Computed values

| crystal | space group | system | method | remark | result | observed |
|---|---|---|---|---|---|---|
| CrO | No. 131 | (001) plane strained biaxially by +0.8% | r2SCAN | - | calculated energy band gap 1.52 eV | - |
| ZrNbMo2N4 | P2/m | -0.75% biaxial strain in the (001) plane | r2SCAN | - | DOS near EF (about ±0.2 eV) 0.303 states/eV per atom; strain energy per atom 2.319 meV per atom; average in-plane stress (tensile positive) -4.779 GPa | - |
| Mg2SrAs2 | No. 164 | - | PBEsol | - | lowest zone-centre optic mode frequency (negative when imaginary) 106.5 cm⁻¹; lattice thermal conductivity (κxx + κyy + κzz)/3 at 300 K 7.252 W/m-K; phonon thermal conductivity perpendicular to the c-axis at 300 K 7.367 W/m-K; lattice thermal conductivity parallel to c (300 K) 7.021 W/m-K; directionally averaged lattice thermal conductivity at 300 K without isotope scattering 7.335 W/m-K | - |
| MnCo3 | Pm-3m | (111) surface, 7.9 Å film | optB86b-vdW | doubtful | vacuum work function 5.38 eV | - |
| akimotoite (MgSiO3) | - | under an applied pressure of 6 GPa | PBEsol | doubtful | hole conductivity effective mass (directional harmonic mean) 2.118 m_e | - |
| UKO3 | No. 221 | - | r2SCAN | - | largest local moment 0.92 μ_B; Js 0.00 T; lowest energy among non-FM spin configurations, referenced to FM -15 meV per magnetic atom | ordered moment 0.2 μB (for U, low-temperature neutron powder diffraction) |
| Ba3Sb2O3 | P63mc | - | an optimally tuned hybrid with spin-orbit coupling | - | calculated energy band gap 1.89 eV | - |
| SnF4 | I4/mmm | sheet, 4 layers | MACE-MPA-0+D3(BJ) (machine-learned potential) | - | cleaving energy 0.19 J/m2 | - |
| Ni3PrO6 | No. 5 | - | r2SCAN | - | density 5.67 g/cm^3; energy relative to competing phases 80 meV per atom | - |
| beta-OsP4 | - | - | r2SCAN | - | V/N 15.7 Å³ per atom | - |
| antifluorite Li2O | - | - | PBEsol | - | V/N 8.0 Å³ per atom | volume 8.18 Å³/atom (diffraction) |
| W2LaNaO6 | No. 225 | - | r2SCAN | - | V/N 12.3 Å³ per atom | - |
| TiNi2Na2O5 | No. 2 | - | r²SCAN+U | - | heat of formation -2.01 eV/atom | - |
| TiAgO2F | No. 46 | - | DD-r²SCANH with spin-orbit coupling | - | calculated energy band gap 3.37 eV | - |
| PtMgI6 | No. 148 | - | HSE06 | - | calculated smallest direct band-gap energy Eg,dir 1.29 eV | - |
| In2PBr | No. 31 | sheet, N = 2 layers | PBE+D3(BJ) | - | cleaving energy 0.20 J/m2 | - |